Calculated properties

| Compound | Space group | Case | Theory | Remark | Result | experiment |
|---|---|---|---|---|---|---|
| TaCu₂ | #139 | - | PBEsol | - | lowest optical-branch frequency at the BZ center (negative for an imaginary mode) 141.7 cm-1 | - |
| ordered NaCd₀.₅Zn₀.₅F₃ | #225 | - | HSE06 | - | V/N 14.8 A^3/atom | - |
| RbInUCl₆ | #163 | - | r²SCAN+U | - | uranium site moment 1.89 Bohr magnetons | - |
| rutile tin(IV) oxide | #136 | uniaxial strain ε = +1.6% along [110] | rigid-ion Morse (force field) | without LO-TO splitting | highest phonon wavenumber at q = 0 (without LO–TO splitting) 842 cm-1 | unstrained SnO2 (rutile, P42/mnm): highest zone-centre phonon 779.5 cm⁻¹ (powder, 80 K, Raman spectroscopy) |
| monoclinic MnSb₂S₄ | #12 | - | r²SCAN+rVV10 | - | phonon cutoff frequency 336 cm-1; highest LO phonon frequency at Γ 336 cm-1; phonon band center 172 cm-1; Θ_D from the first moment of the phonon DOS 330 K; width of the widest forbidden frequency range between phonon bands 0 cm-1; zero-point energy correction 32.0 meV/atom | - |
| RuCuAl₄ | #12 | - | BEEF-vdW | - | density of states within about 0.2 eV of the Fermi energy 0.229 states/eV per atom | - |
| (001) YMgAu₄ surface | #12 | terminated by a half layer of Mg over Au | r²SCAN | - | Δz of surface Mg (positive away from the slab center) -0.36 Å | - |
| antifluorite Ir₂P(110) on tetragonal PbTiO₃(100), fit 2 | - | - | r²SCAN+rVV10 with HSE06 band edges | this method failed a lab check: a barrier's change between two metals on one substrate | electron injection barrier 0.722 eV; hole injection barrier 2.14 eV | - |